La6InSe5 in C2/m was studied in r2SCAN+rVV10, where its bare intraband plasma frequency ħω_p equals 3.24 eV, its minimum Drude plasma frequency over polarization directions equals 3.06 eV, its lowest plasmon energy equals 11.35 eV, its solar absorptivity of the opaque material equals 57 %, its visible light transmittance of a 10 nm film equals 54 % and its width of the photon-energy range with hyperbolic dispersion equals 0.00 eV.
Within HLE16, Rb2SnBrI3 in Immm (fixed Cs2SnBrI3 cell) (remark: doubtful) is found to have a relative permittivity εr (electronic contribution, averaged over directions) of 3.736 and a long-wavelength refractive index n∞ averaged over polarisation directions of 1.933.
Ta3Nb3Ir2 in Pmm2 was studied in r²SCAN, where its real dielectric function ε1(633 nm) equals 0.68 and its imaginary part of the dielectric function at 633 nm equals 39.
SrNi4O8 in R-3m was studied in HSE, where its maximum magnitude of the atomic-sphere moment μ(Ni) equals 1.70 μB.
Within HSE, calcium pyrovanadate (Ca2V2O7) in P-1 (biaxially strained by +2% in the (001) plane, cell otherwise fixed) is found to have a calculated band-gap energy of 4.46 eV. Measurements on unstrained Ca2V2O7 (P-1) find a band gap of 2.67 eV (powder, UV-visible absorption edge).
Within r2SCAN+rVV10, AgCdBr4 in P2/m is found to have an average partial charge on silver by Bader partitioning of 0.66 e, an average partial charge on cadmium by Bader partitioning of 1.07 e and an average partial charge on bromine by Bader partitioning of -0.43 e.
Within r2SCAN+rVV10 shifted to the HSE06 gap, CsLiYBr5 in C2/c is found to have a principal refractive index at 589 nm (axis inclined 13° to c) of 1.76, a 589 nm refractive index along an indicatrix axis inclined at 33° to a of 1.78 and a n (E ∥ b, λ = 589 nm) of 1.78.
MgZnSi2As4 in I-4 (300 K) was studied in r²SCAN, where its median MFP of heat-carrying phonons equals 220 nm, its median speed of heat-carrying phonons equals 2.8 km/s and its median lifetime of heat-carrying phonons equals 73 ps.
BaPt6B2 in P6/mmm was studied in r²SCAN, where its reflectance dip wavelength equals 620 nm and its R at the reflectance dip equals 44 %.
AgI4 in P1 was studied in r2SCAN+rVV10, where its calculated direct band gap equals 1.36 eV and its calculated SOC-corrected band gap equals 0.93 eV.
Within r²SCAN, ScNb2MoC3H in R3m (spin-orbit: if heavy) is found to have a logarithmic moment ω_log of the Eliashberg spectral function at the r2SCAN level, after any spin-orbit correction of 32.4 meV, a r2SCAN London penetration depth λL in the clean limit, including any SOC correction of 85 nm, a clean-limit coherence length (r2SCAN, with any SOC correction) of 45 nm, a r2SCAN pairing gap variation over the Fermi surface, with spin-orbit correction if any of 72 % and an electron–phonon coupling constant times mean square phonon energy (r2SCAN, including any spin–orbit correction) of 1553 meV².
A chlorine interstitial in melt-quenched amorphous O60Sn20Zn20 was studied in HSE (remark: this method failed its lab check; a learned potential made the glass), where its CTL standard deviation across sites, (+1/0), relative to E_VBM equals 0.32 eV, its CTL standard deviation across sites, (0/-1), relative to E_VBM equals 0.23 eV and its CTL standard deviation across sites, (+1/-1), relative to E_VBM equals 0.23 eV.
Ga4Al2N4SbP in Cm (+3% biaxial strain in the (100) plane, other dimensions held) was studied in HSE, where its electronic DOS in a window of about ±0.4 eV centered on the Fermi energy equals 0.050 states/eV per atom, its E_strained − E_unstrained equals 26.30 meV per atom and its mean in-plane stress (negative in compression) equals 8.972 GPa.
Within r²SCAN, Ba7In2Se6F8 in C2/m is found to have a CBM effective mass of 0.41 mₑ.
Gd10C4Cl17 in P-1 was studied in r2SCAN+rVV10, where its CBM effective mass equals 3.60 mₑ.
tetragonal strontium magnesium tungstate was studied in r²SCAN, where its first moment of the normalized strontium partial phonon density of states equals 126 1/cm, its first moment of the normalized magnesium partial phonon density of states equals 347 1/cm, its first moment of the normalized tungsten partial phonon density of states equals 198 1/cm and its first moment of the normalized oxygen partial phonon density of states equals 425 1/cm.
A (110) film of Co2PtNi2 (about 7 Å thick (on the ordered crystal's own axes), with Pd for the outermost Pt) was studied in HSE (remark: doubtful: the cells may be in different spin or electronic states, so their differences needn't come from the stated change), where its electronic DOS in a window of about ±0.2 eV centered on the Fermi energy equals 0.194 states/eV per atom, its near-EF spin polarization equals 3.03 % and its max. atomic spin moment ms equals 2.256 μB.
A potassium interstitial in potassium metatitanate (K2TiO3) in Cmcm was studied in r2SCAN with HSE06 band edges (remark: further charges may be stable), where its zero-phonon transition energy for hole capture by the q = 0 defect equals 4.24 eV, its dFC (hole capture, initial charge state 0) equals 1.00 eV, its average vibrational quantum for hole capture by a center of charge 0 equals 74 meV, its lower-bound estimate of the Huang–Rhys parameter S for hole trapping in charge state 0 equals 13.5, its ΔEb (classical, nonradiative hole capture, q = 0) equals 2.64 eV and its PL peak position for radiative hole capture by the 0 charge state equals 3.25 eV.
Mg3AuZn2 in P4/mmm was studied in r²SCAN, where its real dielectric function ε1(633 nm) equals -31 and its imaginary part of the dielectric function at 633 nm equals 13.
Within r²SCAN, La2IrPd3Ge4 in P4mm is found to have a bare intraband plasma frequency ħω_p of 4.17 eV, a minimum Drude plasma frequency over polarization directions of 2.37 eV, a lowest plasmon energy of 13.06 eV, a plasmonic quality factor −ε1/ε2 at 633 nm of 0.46, a solar absorptivity of the opaque material of 41 % and a visible light transmittance of a 10 nm film of 44 %.
Within r²SCAN, Y3CoIn3Ge2 in P-62m is found to have an Y 4d orbital occupancy per atom of 2.1, an occupied Y 4d band center relative to the Fermi level of -2.55 eV, a Co 3d orbital occupancy per atom of 7.9, an occupied Co 3d band center relative to the Fermi level of -1.83 eV, an In 5s orbital occupancy per atom of 1.1 and an occupied In 5s band center relative to the Fermi level of -6.39 eV.
CaC4O4 in I41/amd (+1.6% uniaxial strain along [100]) was studied in HSE06+BSE, where its Eb^exc of the direct-exciton ground state equals 2.680 eV, its excitation energy of the lowest-lying bright excitonic state equals 4.423 eV and its index of refraction at 589 nm (excitons included) equals 1.808.
Within r2SCAN+rVV10, NaLiPb2Cl6 in R3 is found to have an average partial charge on sodium by Bader partitioning of 0.87 e, an average partial charge on lithium by Bader partitioning of 0.92 e, an average partial charge on lead by Bader partitioning of 1.35 e and an average partial charge on chlorine by Bader partitioning of -0.75 e.
Within r²SCAN, BaCu2As2 in I4/mmm is found to have a shear elastic modulus of 29 GPa and a Young modulus of 76 GPa.
Within r2SCAN+rVV10, Ca2AcPaSb4 in P2/m is found to have an electron effective mass at 4° from [101] of 0.52 mₑ, an electron effective mass along b of 0.63 mₑ and an electron effective mass at 2° from [10−1] of 3.2 mₑ.
the Al0.375Ga0.625P0.4375Sb0.5625/In0.8125Al0.0625Ga0.125As0.375P0.625 interface, pseudomorphic on InP(001) was studied in HSE06+SOC, where its VBO (Al0.375Ga0.625P0.4375Sb0.5625 − In0.8125Al0.0625Ga0.125As0.375P0.625) equals 0.481 eV, its calculated energy gap of Al0.375Ga0.625P0.4375Sb0.5625 equals 1.249 eV and its calculated energy gap of In0.8125Al0.0625Ga0.125As0.375P0.625 equals 1.128 eV.
La2PdCu in P4/mmm was studied in MACE-MPA-0 (machine-learned potential), where its lowest ω_opt(Γ) (< 0 if imaginary) equals 40.95 1/cm.
Within r²SCAN, Zr5In2Ge2 in Cmce is found to have a Ge 4s orbital occupancy per atom of 1.3, an occupied Ge 4s band center relative to the Fermi level of -9.13 eV, a Ge 4p orbital occupancy per atom of 3.0 and an occupied Ge 4p band center relative to the Fermi level of -3.07 eV.
A neodymium-on-strontium substitution in Sr3Ga2P4 in C2/c (Wyckoff position 4e (0, 0.1, 0.25), at the chemical potential limit most favorable to the defect) was studied in r2SCAN with HSE06 band edges (remark: further charges may be stable), where its defect formation energy E^f for a mid-gap Fermi level equals 0.71 eV.
Within r²SCAN, Ga7Al5 in C2/m (remark: metallic, and in good metals electrons carry most of the heat) is found to have a bulk/shear modulus ratio of 7.75, a longitudinal sound velocity of 3.96 km/s, a transverse acoustic velocity of 1.32 km/s, an average sound velocity of 1.50 km/s, a Debye temp. of 174 K and an amorphous limit of the lattice thermal conductivity of 0.56 W/mK.
Holes in Zn4P6N12Te in I-43m was studied in r2SCAN+SOC (remark: The holes are so heavy that they may hop rather than move in bands, which the calculation assumes), where its Seebeck coefficient (1e+18 cm⁻³ doping, 300 K) equals 764 μV/K, its Seebeck coefficient (1e+19 cm⁻³ doping, 300 K) equals 566 μV/K, its Seebeck coefficient (1e+20 cm⁻³ doping, 300 K) equals 367 μV/K and its Seebeck coefficient (1e+21 cm⁻³ doping, 300 K) equals 171 μV/K.
the ZrSiTe/monolayer WSe2 junction was studied in r2SCAN+rVV10 with HSE06 band edges (remark: this method failed a lab check: a barrier's change between two contacts, against spectra), where its Schottky barrier height for electrons equals 1.418 eV and its Schottky barrier height for holes equals 0.332 eV.